Simulation summary

* Mo2Si4O7(PO4)4 (P-1): r2SCAN+U mean Bader charge (Mo) 2.73 e, mean Bader charge (Si) 3.38 e, mean Bader charge (P) 3.92 e, mean Bader charge (O) -1.51 e
* Cu5Al2Si (100) (I4/mmm), t_film = 9.4 Å: HSE06 work function 4.52 eV
* LiMnOs3 (Pbcm): r2SCAN energy of formation 0.02 eV per atom
* Ag2InGaSe4 (I-4): r2SCAN + SOC (remark: The undoped crystal's own electrons and holes change the coefficient by 10 μV/K or more up to 10¹⁸ per cm³ at 600 K and up to 10¹⁹ at 900 K, and the second set's often at heavier doping and lower temperature too. Those values, of which some even have their sign reversed, hang on the gap, and on giving electrons and holes the same relaxation time. r2SCAN usually makes a gap too narrow. HSE06 gives these bands a gap of 1.15 eV) undoped Seebeck coefficient (600 K) -394 μV/K, undoped Seebeck coefficient (900 K) -270 μV/K
* wurtzite AlN (P63mc), Ge on Al's site next to a vacancy of N: PBE0 metastable transition level above valence band (0/-1) 5.11 eV, metastable transition level above valence band (-1/-2) 5.09 eV
* TcO3F (P21/c): r2SCAN+rVV10 hole density of states mass 8.7 m_e, effective density of valence states at 300 K 6.5e+20 per cm³, distance to the next valence band 0.00 eV
* Sr6Y3Cu8FeO22 (P2/m): r2SCAN+U nearest neighbours (Cu–O) 1.82 Å, nearest neighbours (Fe–O) 1.87 Å, nearest neighbours (Y–O) 2.36 Å, nearest neighbours (Sr–O) 2.66 Å
* Fr2TmAgCl6 (Fm-3m): r2SCAN+rVV10 field gradient Vzz (Fr) 0.00 ×10²¹ V/m², field gradient Vzz (Ag) 0.00 ×10²¹ V/m², field gradient Vzz (Tm) 0.00 ×10²¹ V/m², field gradient Vzz (Cl) 6.19 ×10²¹ V/m², field gradient's asymmetry (Cl) 0.00, quadrupole coupling size (Cl) 12.2 MHz
* TiZn2Ga (P4/mmm): HSE06 density of states within about 0.2 eV of the Fermi level 0.295 states/eV per atom, mean Fermi velocity 6.580 10⁵ m/s, shear modulus (Hill average) 75.23 GPa, Young's modulus (Hill average) 184.2 GPa, elastic constant C11 199.6 GPa, elastic constant C12 78.11 GPa
* Na3SmBr6 (R-3), H_i: HSE06 (remark: 4f levels left out) transition level above valence band (+1/-1) 3.30 eV, transition level below conduction band (+1/-1) 2.29 eV
* Mg12RhCu6 (Im-3): r2SCAN nearest neighbours (Cu–Cu) 2.39 Å, nearest neighbours (Mg–Cu) 2.53 Å, nearest neighbours (Mg–Rh) 2.86 Å
* MgZrN2 (R-3m): PET-OMAD-S (machine-learned potential) volume 11.3 Å³ per atom
* CaPdCd2 (Pnma): r2SCAN states at the Fermi level 0.48 per eV per atom
* Heusler Pd2TiSn (Fm-3m): MS2 lattice constant a 6.410 Å [expt.: a = 6.335 Å (cubic MnCu2Al-type full Heusler, 300 K, powder XRD)]
* FeTiF6 (P-1), at 300 K: r2SCAN+U lattice thermal conductivity (a) 2.6 W/(m K), lattice thermal conductivity (b) 2.6 W/(m K), lattice thermal conductivity (c) 3.1 W/(m K)
* Ca3MgAg4 (P4/mmm): r2SCAN elastic constant (C11) 74.2 GPa, elastic constant (C12) 25.8 GPa, elastic constant (C13) 35.0 GPa, elastic constant (C33) 68.4 GPa, elastic constant (C44) 18.0 GPa, elastic constant (C66) 11.5 GPa
* CrRh6Pt (P4/mmm): r2SCAN volume 13.8 Å³ per atom
* Rb2Cd(SeO3)2 (R-3m), O_i, under the most favorable growth conditions for the defect: r2SCAN with HSE06 band edges (remark: further charges may be stable) formation energy with Fermi level in mid gap 0.81 eV
* BaGaF5 (P212121), O on F's site, site 4a at 0.02 0.86 0.0, in the growth that favours it most: r2SCAN with HSE06 band edges formation energy with Fermi level at valence band top (charge 0) 1.79 eV, formation energy with Fermi level at valence band top (charge -1) 5.38 eV
* LaY5Ag6 (Cmmm): r2SCAN colour CIELAB (L*) 71, colour CIELAB (a*) 9, colour CIELAB (b*) 7, colour CIELAB (C*) 11
* CrSe2 (R3m), 600 K: r2SCAN+rVV10 lattice thermal conductivity within one 100 nm grain (a) 12 W/(m K), lattice thermal conductivity within one 100 nm grain (b) 12 W/(m K), lattice thermal conductivity within one 100 nm grain (c) 0.65 W/(m K)
* Y(SeH)Se (Pmn21): r2SCAN+rVV10 energy of formation -1.36 eV per atom
* CaYAl3O7 (Cmm2): r2SCAN gap slope with pressure 29.8 meV/GPa, calculated gap slope with log volume -3.57 eV, calculated least direct gap slope with log volume -3.31 eV, hydrostatic bulk modulus 120 GPa
* PbTiWO6 (P-31c): r2SCAN volume 13.8 Å³ per atom
* mullite-type Al5O6(BO3), hole transport: r2SCAN + SOC (remark: The holes are so heavy that they may hop rather than move in bands, which the calculation assumes) Seebeck coefficient at 300 K (doping 1e+18 per cm³) 767 μV/K, Seebeck coefficient at 300 K (doping 1e+19 per cm³) 568 μV/K, Seebeck coefficient at 300 K (doping 1e+20 per cm³) 369 μV/K, Seebeck coefficient at 300 K (doping 1e+21 per cm³) 167 μV/K
* Sc3S4 (I4/mmm): r2SCAN volume 19.7 Å³ per atom
* Zr4P3O (Cmmm): PBEsol density of states within about 0.2 eV of the Fermi level 0.515 states/eV per atom
* C40 TiSi2 (11-20): r2SCAN surface energy 1.86 J/m²
* Mg2ZrZn6 (P6/mmm): r2SCAN absorption of a small sphere in water (400 to 700 nm) 14 μm²/μm³, absorption of a small sphere in water (700 to 1350 nm) 3.3 μm²/μm³
* Zr2Te3 (R-3): PBEsol logarithmic mean energy of the phonons that couple 9.7 meV, London penetration depth without defects 89 nm, coherence length without defects 743 nm, product of λ and the phonons' mean square energy 81 meV²
* TaNi (Pm-3m): r2SCAN density of states within about 0.2 eV of the Fermi level 1.340 states/eV per atom, mean Fermi velocity 3.382 10⁵ m/s
* NiFe2(PO4)3 (R-3c): r2SCAN+U rms displacement along one axis at 0 K (Ni) 0.043 Å, rms displacement along one axis at 0 K (Fe) 0.040 Å, rms displacement along one axis at 0 K (P) 0.040 Å, rms displacement along one axis at 0 K (O) 0.061 Å